Formula; Space group; System; measured; Theory; Remark; Result
tetragonal Al3 Fe1 Mn2; P4/mmm, No. 123; under +6.75% shear between [001] and [110]; -; PBEsol; -; lowest optical phonon frequency at Γ (imaginary shown as negative) 155.2 1/cm
monoclinic Na1 O8 S2 Sc1; C2/m, No. 12; -; -; MACE-MPA-0 (machine-learned potential); -; lowest optical phonon frequency at Γ (imaginary shown as negative) 47.19 1/cm
monoclinic Ni3 Pt5 Si4; C2, No. 5; -; -; PET-OMat-S (machine-learned potential); -; lowest optical phonon frequency at Γ (imaginary shown as negative) 84.30 1/cm
tetragonal Cd1 Na2 O4 Zr1; I4̄, No. 82; -; -; HSE06; -; lowest optical phonon frequency at Γ (imaginary shown as negative) 127.6 1/cm
orthorhombic Cs3 Po2 Ta1 Te2; Fmm2, No. 42; -; -; r2SCAN; -; lowest optical phonon frequency at Γ (imaginary shown as negative) 23.59 1/cm
delta-AuSn; -; -; -; HSE12s; -; lowest optical phonon frequency at Γ (imaginary shown as negative) 49.92 1/cm
monoclinic Hf2 S1 Se5 Sn1; Cm, No. 8; uniaxially strained by +1% along [010]; -; vdW-DF2; -; lowest optical phonon frequency at Γ (imaginary shown as negative) 31.78 1/cm
L12 CoPt₃; -; under +3.6% shear between [110] and [001]; -; PET-OMat-S (machine-learned potential); -; lowest optical phonon frequency at Γ (imaginary shown as negative) 99.90 1/cm
fluorite-type cobalt disilicide; -; -; -; r2SCAN; -; lowest optical phonon frequency at Γ (imaginary shown as negative) 339.3 1/cm
orthorhombic Au1 Ba2 Pt1; Amm2, No. 38; 3 GPa; -; PBEsol; -; lowest optical phonon frequency at Γ (imaginary shown as negative) 55.61 1/cm
KGaPH; P3m1; -; -; r2SCAN; -; "lowest optical phonon frequency at Γ (imaginary shown as negative) 111.3 1/cm; one-third of the trace of the high-frequency dielectric tensor 5.864; directionally averaged long-wavelength refractive index 2.422; birefringence (ne − no) -0.529"
orthorhombic Fe1 V2 Zn5; C222, No. 21; lattice parameters set to V₂AlZn₅ values; -; r2SCAN; -; lowest optical phonon frequency at Γ (imaginary shown as negative) 66.63 1/cm
tetragonal Ga2 In1 La1 Pd1; I4̄m2, No. 119; -; -; PBEsol; -; lowest optical phonon frequency at Γ (imaginary shown as negative) 64.89 1/cm
orthorhombic Mo1 O8 V2; Cmm2, No. 35; +2% axial strain along [100] at fixed cross-section; -; PBEsol; -; lowest optical phonon frequency at Γ (imaginary shown as negative) -201.6 1/cm
cubic Cd1 In1 La1 Y1; F4̄3m, No. 216; -; -; rev-vdW-DF2; -; lowest optical phonon frequency at Γ (imaginary shown as negative) 84.99 1/cm
GaAl2B2N5; Imm2; -; -; PET-OMat-S (machine-learned potential); -; lowest optical phonon frequency at Γ (imaginary shown as negative) 173.8 1/cm
rhombohedral Be2 Pb3 S3 Se2; R3̄m, No. 166; -; -; r2SCAN; -; lowest optical phonon frequency at Γ (imaginary shown as negative) -219.0 1/cm
cubic Cd1 Pd4 Sc1; F4̄3m, No. 216; lattice parameters set to ScCdNi₄ values; -; PBEsol; -; lowest optical phonon frequency at Γ (imaginary shown as negative) -82.77 1/cm
orthorhombic Al3 Bi2 Ga1 N2; Cmm2, No. 35; -; -; LDA; -; lowest optical phonon frequency at Γ (imaginary shown as negative) -84.95 1/cm
hexagonal Au1 Ca2 P2 Pd1; P6̄m2, No. 187; -; -; MACE-MPA-0 (machine-learned potential); -; lowest optical phonon frequency at Γ (imaginary shown as negative) 62.89 1/cm
orthorhombic Ag1 Ni5; Pmmm, No. 47; lattice parameters set to AgCu₅ values; -; MACE-MPA-0 (machine-learned potential); -; lowest optical phonon frequency at Γ (imaginary shown as negative) 80.09 1/cm
tetragonal silver(II) sulfate; I4̄, No. 82; -; -; MACE-MPA-0 (machine-learned potential); doubtful: it relaxed to a cell whose proportions differ from the given one's by over 8%; lowest optical phonon frequency at Γ (imaginary shown as negative) 33.19 1/cm
hexagonal cadmium sulfide; -; -; thermal conductivity = 0.16 W/(cm K) (wurtzite, 298 K), thermal conductivity = 14 W/(m K) (greenockite, in the basal plane), thermal conductivity = 20 W/(m K) (along c, 300 K); PBEsol; -; "lowest optical phonon frequency at Γ (imaginary shown as negative) 41.82 1/cm; mean κ_lat (T = 300 K) 14.51 W m⁻¹ K⁻¹; κ_lat ⊥ c at 300 K 14.31 W m⁻¹ K⁻¹; κph ∥ c at 300 K 14.90 W m⁻¹ K⁻¹; mean phonon thermal conductivity κph at 300 K, excluding phonon-isotope scattering 15.27 W m⁻¹ K⁻¹"
cubic Au1 Bi1 Ca2; Fm3̄m, No. 225; -; -; LDA; -; lowest optical phonon frequency at Γ (imaginary shown as negative) 35.95 1/cm
InSbSnS; R3m; -; -; PET-OMat-S (machine-learned potential); -; lowest optical phonon frequency at Γ (imaginary shown as negative) 44.38 1/cm
tetragonal sodium aluminate; I4̄2d, No. 122; -; -; PET-OMat-S (machine-learned potential); -; lowest optical phonon frequency at Γ (imaginary shown as negative) 158.7 1/cm
trigonal H2 Lu2 S1 Se1; P3̄m1, No. 164; -; -; MACE-MPA-0+D3(BJ) (machine-learned potential); -; lowest optical phonon frequency at Γ (imaginary shown as negative) 77.73 1/cm
trigonal Co1 Ni1 Sn2; P3̄m1, No. 164; -; -; PET-OMat-S (machine-learned potential); -; lowest optical phonon frequency at Γ (imaginary shown as negative) 135.9 1/cm
rhombohedral thallium bismuth sulfide; R3m, No. 160; -; TlBiS2 (R-3m): thermal conductivity = 0.875 W/(m K) (300 K); PBEsol; -; "lowest optical phonon frequency at Γ (imaginary shown as negative) 41.00 1/cm; mean κ_lat (T = 300 K) 1.012 W m⁻¹ K⁻¹; κ_lat ⊥ c at 300 K 1.173 W m⁻¹ K⁻¹; κph ∥ c at 300 K 0.690 W m⁻¹ K⁻¹; mean phonon thermal conductivity κph at 300 K, excluding phonon-isotope scattering 1.013 W m⁻¹ K⁻¹"
monoclinic Br3 Cl3 Cs2 Te1; Cm, No. 8; -; -; HSE06; -; lowest optical phonon frequency at Γ (imaginary shown as negative) 18.19 1/cm
TaCoIr2; I-4m2; -; -; PBEsol; -; lowest optical phonon frequency at Γ (imaginary shown as negative) 117.5 1/cm
orthorhombic molybdenum trisulfide; Imma, No. 74; -; -; GFN1-xTB (tight binding); -; lowest optical phonon frequency at Γ (imaginary shown as negative) 75.58 1/cm